formula, space group, system, method, remark, result, measured
Ra3Re2O9, R-3m, -, DFT (r2SCAN), -, ΔE_f -2.42 eV atom⁻¹, -
disodium calcium diphosphate, "P-1, #2", -, DFT (r2SCAN), -, average on-site harmonic force constant for sodium 47 N/m; average on-site harmonic force constant for calcium 141 N/m; average on-site harmonic force constant for phosphorus 1033 N/m; average on-site harmonic force constant for oxygen 348 N/m, -
BaPt4Ga2, "P42/mnm, #136", -, DFT (r2SCAN), -, real permittivity ε′ at 633 nm 0.55; imaginary part of the dielectric constant at a wavelength of 633 nm 24, -
Rh2ZrSn, "Pmmn, #59", -, DFT (r2SCAN), -, absorption cross section per unit volume of a small sphere in water from 400 to 700 nm 11 μm²/μm³; absorption cross section per unit volume of a small sphere in water from 700 to 1350 nm 5.4 μm²/μm³, -
arsenopyrite-type RuSbS, -, elements: metals, r2SCAN+rVV10, -, lowest energy change on exchanging the positions of two dissimilar atoms 5.28 eV, -
Ni3In2Sb, "Cmcm, #63", -, DFT (r2SCAN), -, volume per atom 17.1 A^3/atom, -
manganese gallium sulfide, "P-3m1, #164", -, rVV10+SOC, not the ground state, net magnetization 0.70 μB/atom, -
Hg0.25Zn0.75S0.9375Te0.0625/AlAs0.8125Sb0.1875 (substrate: GaAs(110)), -, -, HSE06 + SOC, this method failed a lab check: barrier for electrons, ΔE_c (second layer relative to the first layer) 0.483 eV, -
Ca6Ir7Al16, Fm-3m, -, DFT (r2SCAN), -, density of states at the Fermi level with spin-orbit coupling 0.36 per eV per atom; binding energy per atom relative to free atoms (SOC included) 4.77 eV atom⁻¹, -
Y2MnAl3, "R-3m, #166", -, DFT (r2SCAN), -, interband contribution to ε_2 at 0.5 eV 59; interband contribution to ε_2 at 0.75 eV 45; interband contribution to ε_2 at 1 eV 36; interband contribution to ε_2 at 1.25 eV 24; interband contribution to ε_2 at 1.5 eV 24; interband contribution to ε_2 at 2 eV 18, -
Sc3RuCu2, P4/mmm, -, DFT (r2SCAN), -, optical reflectivity R at 450 nm 40 %; optical reflectivity R at 550 nm 46 %; optical reflectivity R at 633 nm 47 %; optical reflectivity R at 650 nm 48 %, -
layered perovskite dipotassium nickel tetrafluoride, -, -, AM05, not the ground state, ΔE_f -2.34 eV atom⁻¹, -
TiMnNiAl, F-43m, -, DFT (r2SCAN), -, intraband plasma frequency 0.47 eV; rms electron group velocity at E_F 1.82 ×10⁵ m/s; resistivity–mean free path product (ρλ) 424 ×10⁻¹⁶ Ω m², -
ErLu2Fe9, R-3m, (01-18) surface, DFT (r2SCAN), -, γ_surf 1.92 J/m^2, -
C12H11HgI2N9O, P-1, -, r2SCAN+rVV10, -, number of electrons in occupied 2p states per N atom 3.3; centre of gravity of the occupied N 2p states with respect to the top of the valence band -4.41 eV; number of electrons in occupied 1s states per H atom 0.6; centre of gravity of the occupied H 1s states with respect to the top of the valence band -6.27 eV; number of electrons in occupied 5p states per I atom 5.5; centre of gravity of the occupied I 5p states with respect to the top of the valence band -0.61 eV, -
manganese selenogallate, "I-4, #82", uniaxial strain ε = -0.5% along [001], TPSS, -, volume per atom 25.4 A^3/atom, unstrained MnGa2Se4 (I-4): volume 24.76 Å³/atom (diffraction)
MgCo3(P2O7)2, P21/c, -, r2SCAN+U, -, ⟨V_Bader⟩(Mg) 5.7 Å3; ⟨V_Bader⟩(Co) 9.3 Å3; ⟨V_Bader⟩(P) 2.8 Å3; ⟨V_Bader⟩(O) 13.6 Å3, -
C18H16ClN3O2, P-1, -, r2SCAN+rVV10, -, energy above the ground-state hull 250 meV atom⁻¹; cohesive energy 5.05 eV atom⁻¹; D_calc 1.45 g cm⁻³, -
SrBiVO5, P-1, "Cl substituting for O (site 3 of 5), 1 in 20", DFT-PBEsol, -, ΔE_sub 2.54 eV, -
cubic cadmium(II) selenide, "F-43m, #216", neutral missing cadmium atom, r2SCAN+rVV10, -, ΔM_tot per vacancy 0.00 μB, -
Nb14FeIr, "P4/mmm, #123", -, DFT (r2SCAN), -, ⟨V_Bader⟩(Nb) 16.9 Å3; ⟨V_Bader⟩(Fe) 16.1 Å3; ⟨V_Bader⟩(Ir) 23.0 Å3, -
In2(CN2)3, R-3c, at 300 K, DFT (r2SCAN), -, third- to second-order force ratio F_3/F_2 in percent at classical thermal displacements 15, -
SrGa5, "P6/mmm, #191", -, r2SCAN+rVV10, -, bulk modulus 55 GPa; G 18 GPa; E-modulus 48 GPa, -
C10H28Cl2N2O2S2, "P-1, #2", -, r2SCAN+rVV10, -, elastic modulus c11 29.7 GPa; elastic modulus c12 9.2 GPa; elastic modulus c13 13.0 GPa; elastic modulus c22 20.3 GPa; elastic modulus c23 11.4 GPa; elastic modulus c33 22.6 GPa, -